Simulation summary

## PrPmO2S (space group P3m1)
HSE06 results
remark: 4f levels left out
theoretical Eg: 3.94 eV

## Cs2NaNbSe4 (space group I-42m)
MS1 results
theoretical Eg: 2.15 eV

## Bi2Te3 (space group P-3m1), -1% biaxial strain in the (0001) plane
GLLB-SC results
theoretical Eg: 1.34 eV
experiment: unstrained Bi2Te3 (rhombohedral, R-3m): band gap = 0.14 eV (ceramic, 300 K, FTIR optical absorption)

## Mg6PtCu2 (space group Immm)
r2SCAN results
theoretical Eg: 0.00 eV

## Zn3BeSe4 (space group I-42m)
HSE06 results
theoretical Eg: 2.98 eV

## In2Ga13RhO24 (space group P1), start: r²SCAN
GW (G0W0 from r2SCAN) results
theoretical Eg: 2.68 eV

## ReMo2S3Se3 (space group P3m1)
r2SCAN+D3(BJ) results
theoretical Eg: 0.00 eV

## RbK2GdTa2O8 (space group P-3m1)
r2SCAN results
theoretical Eg: 4.90 eV